First-principles data

r²SCAN predicts that Cu3MgScSe4 [P-43m] has a mean phonon frequency (Cu) of 103 cm-1, a mean phonon frequency (Mg) of 243 cm-1, a mean phonon frequency (Sc) of 268 cm-1 and a mean phonon frequency (Se) of 146 cm-1.
r²SCAN predicts that Cu₆La₁₂O₂₅ [C2] has an electron density of states mass of 3.2 m_e, an effective density of conduction states at 300 K of 1.5e+20 per cm³, a distance to the next conduction band of its spin of 0.00 eV, a hole mass of 2.0 m_e, a hole density of states mass of 5.7 m_e and an effective density of valence states at 300 K of 3.4e+20 per cm³.
r²SCAN gives P₄W [C2/c] a formation energy of -0.30 eV/atom.
r2SCAN+rVV10 predicts that a cubic BaTe (100)/cubic CsPbF₃ (100) stack has a work of separation of 0.578 J/m², a shortest distance across of 2.74 Å and an interface dipole of 2.10 eV.
PBEsol predicts that GeO₄Si [C2/c] has a calculated band gap of 4.09 eV.
HSE06 predicts that BeGeO₄Sr [I4̄] has a calculated band gap of 6.20 eV.
HSE06 predicts that a nearest-neighbor Al_Ga–Fᵢ pair in GaInO₄Zn [P2/m] (ordered alloy phase) (remark: Al_Ga–F_i(+1) can rearrange into a lower defect; Al_Ga–F_i can rearrange into a lower defect) has a transition level above valence band (+2/+1) of 0.05 eV, a transition level below conduction band (+2/+1) of 2.94 eV, a transition level above valence band (+1/0) of 0.41 eV and a transition level below conduction band (+1/0) of 2.57 eV.
HSE06 predicts that Al₄Ga₃InN₈ [R3m] has a formation energy of -0.93 eV/atom.
r2SCAN+rVV10 gives GeTe₃V [R3̄] a band centre from the Fermi level (filled shells, Te 5s) of -11.02 eV, an electrons per atom (filled shells, Te 5p) of 4.3 and a band centre from the Fermi level (filled shells, Te 5p) of -2.60 eV.
r²SCAN predicts that Pd8ZnP2 [C2/m] has a plasma frequency of 3.94 eV, a rms Fermi velocity of 5.22 ×10⁵ m/s, a resistivity times mean free path of 17.7 ×10⁻¹⁶ Ω m², a lowest plasma frequency of 3.49 eV, a highest plasma frequency of 4.51 eV and a resistivity times mean free path along best axis of 13.6 ×10⁻¹⁶ Ω m².
r2SCANh predicts that HgLiO₄P [Pnma] has a volume of 11.9 Å³/atom. Measurements on HgLiO4P (P-421m) find a volume of 12.14 Å³/atom (293 K, diffraction).
r²SCAN gives NSc₃Zn₃ [Fd3̄m] a mean Bader charge (Sc) of 1.54 e, a mean Bader charge (Zn) of -0.81 e and a mean Bader charge (N) of -2.01 e.
r²SCAN predicts that MgAlCrS4 [Imma] has a mean Bader basin volume (Mg) of 6.3 Å³, a mean Bader basin volume (Al) of 4.7 Å³, a mean Bader basin volume (Cr) of 9.9 Å³ and a mean Bader basin volume (S) of 27.7 Å³.
r2SCAN + SOC predicts that holes in AgAlO₄Si [I4̄] (remark: The holes are so heavy that they may hop rather than move in bands, which the calculation assumes) has a Seebeck coefficient at 900 K (doping 1e+18 per cm³) of 856 μV/K, a Seebeck coefficient at 900 K (doping 1e+19 per cm³) of 658 μV/K, a Seebeck coefficient at 900 K (doping 1e+20 per cm³) of 459 μV/K and a Seebeck coefficient at 900 K (doping 1e+21 per cm³) of 258 μV/K.
HSE06 predicts that S₃SbSc [P2₁/m] has a calculated least direct gap of 1.71 eV.
r2SCAN+rVV10 shifted to the HSE06 gap gives I₃P [P6₃] a calculated onset above band gap of 0.01 eV, an onset of direct absorption at 10 per μm of 3.05 eV, a direct absorption at 589 nm of 0.00 per μm and an efficiency of an ideal solar cell 0.5 μm thick by direct absorption of 7.8 %.
r2SCAN+rVV10 shifted to the HSE06 gap gives Cl₁₁NRe₂S₂ [C2/c] a calculated onset above band gap of 0.02 eV, an onset of direct absorption at 10 per μm of 2.75 eV, a direct absorption at 589 nm of 0.00 per μm and an efficiency of an ideal solar cell 0.5 μm thick by direct absorption of 12.3 %.
r²SCAN predicts that NiRh₅Sc₆ [Immm] has an elastic constant (C44) of 56.4 GPa, an elastic constant (C55) of 32.0 GPa and an elastic constant (C66) of 56.3 GPa.
r²SCAN predicts that Ga₇Y₂ [P3̄m1] has a shear modulus of 32 GPa and a Young's modulus of 86 GPa.
r2SCAN with HSE06 band edges gives interstitial H in BaSrO2 [R-3m] a transition level above valence band (+1/-1) of 3.14 eV and a transition level below conduction band (+1/-1) of 0.86 eV.
r2SCAN+rVV10 gives Cd₃Mn₂Te₅ [I4̄m2] an electrons per atom (filled shells, Cd 4d) of 10, a band centre from the valence band top (filled shells, Cd 4d) of -8.17 eV, an electrons per atom (filled shells, Mn 3d) of 5.4, a band centre from the valence band top (filled shells, Mn 3d) of -2.76 eV, an electrons per atom (filled shells, Te 5s) of 1.9 and a band centre from the valence band top (filled shells, Te 5s) of -10.67 eV.
r2SCAN + SOC gives half-Heusler CoSnTa [F4̄3m] (remark: The undoped crystal's own electrons and holes change the coefficient by 10 μV/K or more up to 10¹⁸ per cm³ at 900 K, and the second set's often at heavier doping and lower temperature too. Those values hang on the gap, and on giving electrons and holes the same relaxation time. HSE06 gives these bands a gap of 1.44 eV) a undoped conductivity over relaxation time (600 K) of 0.00023 ×10¹⁸ per Ω m s and a undoped conductivity over relaxation time (900 K) of 0.020 ×10¹⁸ per Ω m s.
r2SCAN+U+rVV10 predicts that CoCu₂O₅Sb [P1̄] (remark: the magnetic order is undecided) has a largest atomic moment of 2.59 μB, a magnetisation of 0.21 T and a lead of parallel spins over the best other order of -17 meV per magnetic atom.
PBEsol gives SnSi3C [Cm] a density of states within about 0.4 eV of the Fermi level of 0.278 states/eV per atom.